First-principles data

With r²SCAN+rVV10, we obtain for Ra4Fe2S4I5 (I4/m) a volume of 34 Å³/atom.
With r2SCAN meta-GGA, we obtain for Pd3AuSb6Te2 (R-3) a volume of 24 Å³/atom.
When C10H6S2 (P-1) is measured, the volume is 11.80 Å³/atom (298 K, diffraction). Calculations on C10H6S2 (P-1) with PET-OMat-S+D3(BJ) (machine-learned potential) yield a volume of 11 Å³/atom.
Measurements on MoNi3 (Pmmn) find a volume of 11.90 Å³/atom (diffraction). With r²SCAN+rVV10, we obtain for MoNi3 (R-3m) a volume of 12 Å³/atom.
Calculations on C26H32N2O2 (P1) with r²SCAN+rVV10 yield a volume of 9 Å³/atom.
With r2SCAN meta-GGA, we obtain for ScHfRh (P4/nmm) a volume of 19 Å³/atom.
Measurements on Rb2BeF4 (Pnma) find a volume of 16.21 Å³/atom (diffraction). Calculations on rubidium tetrafluoroberyllate (Pnma) with r2SCAN meta-GGA yield a volume of 16 Å³/atom.
Calculations on Ti2Ta (P6/mmm) with r2SCAN meta-GGA yield a volume of 18 Å³/atom.